Computed values

compound	space group	system	lab value	theory	remark	result
Tl2HfSe3	P21/m	-	-	r²SCAN and r²SCAN+rVV10	-	static dielectric constant 26
barium neodymium molybdenum oxide Ba₂NdMoO₆	C2/m	-	-	r²SCAN+U	-	electrons per atom (filled shells, Ba 5p) 5.9; band centre from the valence band top (filled shells, Ba 5p) -12.39 eV; electrons per atom (filled shells, Nd 5d) 1.3; band centre from the valence band top (filled shells, Nd 5d) -3.78 eV; electrons per atom (filled shells, Mo 4d) 3.4; band centre from the valence band top (filled shells, Mo 4d) -4.77 eV
Th₂Cu intermetallic	I4/mcm	-	-	r2SCAN	-	mean Bader basin volume (Th) 28.6 Å³; mean Bader basin volume (Cu) 19.2 Å³
Cl₃CuIRb₂	Aea2	-	-	r²SCAN+U+rVV10	-	quadrupole coupling size (I) 644 MHz; highest NQR line (I) 192 MHz
HP2-silicon disulfide	P2₁/c	Siᵢ defect, in the growth environment that most promotes this defect	-	r²SCAN with HSE06 band edges	-	formation energy with Fermi level in mid gap 3.03 eV
LiCl (lithium chloride)	P6₃mc	-	LiCl (Fm-3m): volume = 17.00 Å³/atom (diffraction)	r2SCAN	-	volume 20 Å³/atom
Mg₅Cu₃ intermetallic	P4/mmm	-	-	r2SCAN	-	shear modulus 39.1 GPa; Young's modulus 96.6 GPa; Poisson ratio 0.23; density 3.83 g/cm³; hydrostatic bulk modulus 60.0 GPa; universal anisotropy index 2.1
indium gallium chloride InGaCl₆	C2	-	-	PET-OMat-S+D3(BJ) (machine-learned potential)	-	formation energy -1.4 eV/atom
Zn₃Ga₃Al intermetallic	P6₃/m	-	-	r2SCAN	-	mean Bader charge (Zn) -0.01 e; mean Bader charge (Ga) -0.22 e; mean Bader charge (Al) 0.67 e
Ag₄Zn₅Al₂ intermetallic	P2/m	-	-	r2SCAN	-	mean Bader basin volume (Ag) 18.9 Å³; mean Bader basin volume (Zn) 15.0 Å³; mean Bader basin volume (Al) 12.1 Å³
CrP₄Si₄	P1	-	-	r2SCAN	-	resistivity times mean free path along worst axis 60.0 ×10⁻¹⁶ Ω m²; spin polarisation of current -100 %
samarium cobaltite perovskite	-	-	-	HSE06	4f levels left out	theoretical least direct gap 3.03 eV